{"formula": "BC2P", "sg": "#122", "xc": "evGW0", "computed Eg [eV]": 2.8}
{"formula": "bismuth oxytelluride (Bi2O2Te)", "sg": "#139", "case": "-1.6% (001) biaxial strain", "xc": "MACE-MPA-0 (machine-learned potential)", "minimum optical phonon frequency ω_min at the Γ point (imaginary modes negative) [cm-1]": 42.30}
{"formula": "TiVN2", "sg": "#123", "xc": "DFT-r2SCAN", "elastic compliance sum S11 + S12 at 0 K [1/TPa]": 1.62, "compliance coefficient S13 (0 K) [1/TPa]": -0.36, "compliance coefficient S33 (0 K) [1/TPa]": 1.86}
{"formula": "Zr3CuC", "sg": "#63", "xc": "DFT-r2SCAN", "main component Vzz of the EFG tensor at Cu [×10²¹ V/m²]": -3.48, "EFG asymmetry parameter η at the Cu site": 0.75, "abs(CQ) for Cu [MHz]": 18.5, "position of the highest-frequency peak in the copper NQR spectrum [MHz]": 10.1, "main component Vzz of the EFG tensor at C [×10²¹ V/m²]": 0.40, "EFG asymmetry parameter η at the C site": 0.40}
{"formula": "diindium tritelluride (In2Te3)", "sg": "#164", "xc": "r2SCAN+rVV10", "wavelength of the reflectance dip [nm]": 400, "R at the reflectance dip [%]": 40}
{"formula": "CaCo5Si3", "sg": "#63", "xc": "DFT-r2SCAN", "magnetisation μ0M [T]": 0.47, "Fermi-level spin polarization [%]": 11}
{"formula": "K3Cr2P3S12", "sg": "#14", "xc": "PBE0", "remark": "it relaxed far from the starting structure", "atomic volume [Å³/atom]": 29, "experimental value": "volume = 25.68 Å³/atom (diffraction)"}
{"formula": "V6PtAl", "sg": "#200", "xc": "DFT-r2SCAN", "inverse volume compressibility [GPa]": 178}
{"formula": "Ti3O5F", "sg": "P-1", "xc": "r2SCAN+U", "remark": "without LO-TO splitting", "highest-frequency Γ mode without LO–TO splitting [cm-1]": 795}
{"formula": "CsNb6S8", "sg": "#147", "xc": "DFT-r2SCAN", "real permittivity ε′ at 633 nm": 10, "imaginary permittivity ε″ at 633 nm": 11}
{"formula": "orthorhombic perovskite lead zirconium oxide", "sg": "#55", "case": "Fe_Zr", "xc": "r2SCAN with HSE06 band edges", "remark": "further charges may be stable", "(+1/0) CTL above the VBM [eV]": 0.67, "donor ionization energy (+1/0) [eV]": 3.18, "acceptor ionization energy (0/-1) [eV]": 0.84, "(0/-1) CTL below the CBM [eV]": 3.02, "(-1/-2) CTL above the VBM [eV]": 2.79, "(-1/-2) CTL below the CBM [eV]": 1.06}
{"formula": "Mg3HfZr2N6", "sg": "#12", "xc": "DFT-r2SCAN", "Mg RMS displacement per axis at 0 K [Å]": 0.052, "Hf RMS displacement per axis at 0 K [Å]": 0.027, "Zr RMS displacement per axis at 0 K [Å]": 0.032, "N RMS displacement per axis at 0 K [Å]": 0.051}
{"formula": "trirutile magnesium ditantalate", "case": "Cr_Mg", "xc": "r2SCAN with HSE06 band edges", "zero-phonon line energy E_ZPL for capture of an electron by the defect with charge +2 [eV]": 3.16, "Franck–Condon relaxation energy on electron trapping by the +2 charge state [eV]": 0.90, "average phonon energy for electron capture in charge state +2 [meV]": 76, "lower-bound Huang-Rhys factor for capture of an electron by the defect with charge +2": 11.8, "classical energy barrier to non-radiative electron capture by the defect in charge state +2 [eV]": 1.41, "luminescence band maximum for radiative capture of an electron by the defect with charge +2 [eV]": 2.26}
{"formula": "ordered Hf0.2Zr0.8C", "sg": "#139", "xc": "DFT-r2SCAN", "⟨V_Bader⟩(Hf) [Å3]": 11.4, "⟨V_Bader⟩(Zr) [Å3]": 11.4, "⟨V_Bader⟩(C) [Å3]": 14.5}
{"formula": "MoPd6Pt", "sg": "Amm2", "xc": "DFT-r2SCAN", "main component Vzz of the EFG tensor at Mo [×10²¹ V/m²]": -4.53, "EFG asymmetry parameter η at the Mo site": 0.38, "abs(CQ) for Mo [MHz]": 2.41, "position of the highest-frequency peak in the molybdenum NQR spectrum [MHz]": 0.704}
{"formula": "PtNi2Cu3", "sg": "#8", "xc": "HSE03", "computed Eg [eV]": 0.0}
{"formula": "Fe6PdPt5", "sg": "#71", "xc": "DFT-HSE06", "computed Eg [eV]": 0.0}
{"formula": "Nb6WRh", "sg": "#200", "xc": "DFT-r2SCAN", "Nb 4d PDOS at EF (states/eV/Nb atom)": 0.76, "W 5d PDOS at EF (states/eV/W atom)": 0.81, "Rh 4d PDOS at EF (states/eV/Rh atom)": 0.36}
{"formula": "InGaAlAs3", "sg": "#156", "case": "[0001] axis strained uniaxially by +3%", "xc": "SCAN0", "computed Eg [eV]": 1.6}
{"formula": "Ca2Cu2Au", "sg": "#12", "xc": "DFT-r2SCAN", "ε″ (interband, 0.5 eV)": 64, "ε″ (interband, 0.75 eV)": 50, "ε″ (interband, 1 eV)": 32, "ε″ (interband, 1.25 eV)": 21, "ε″ (interband, 1.5 eV)": 15, "ε″ (interband, 2 eV)": 12}
{"formula": "Y2Pd3ZnAl4", "sg": "#115", "xc": "DFT-r2SCAN", "real permittivity ε′ at 633 nm": -10, "imaginary permittivity ε″ at 633 nm": 8.7}
{"formula": "ordered Cu2Cd0.5Zn0.5SnS4(102) surface", "sg": "#111", "case": "terminated by Cu2CdSnS4 over S, from the bulk band edges", "xc": "DFT-HSE06", "surface electron affinity (EA) [eV]": 4.8}
{"formula": "tetragonal BaNb4O6 (001) deposited on fcc Rh (100)", "xc": "r2SCAN+rVV10", "work of separation [J/m2]": 2.23, "minimum atom–atom distance between film and substrate [Å]": 2.26, "work function of BaNb4O6 minus that of Rh [eV]": -1.87}
{"formula": "Lu4CGa2", "sg": "#139", "xc": "DFT-r2SCAN", "DOS within ~0.2 eV of EF [states/eV per atom]": 0.302, "shear modulus (VRH average) [GPa]": 27.16, "aggregate Young's modulus Y (VRH) [GPa]": 72.87, "elastic stiffness c11 [GPa]": 177.0, "elastic stiffness c12 [GPa]": 7.67, "elastic stiffness c13 [GPa]": 50.96}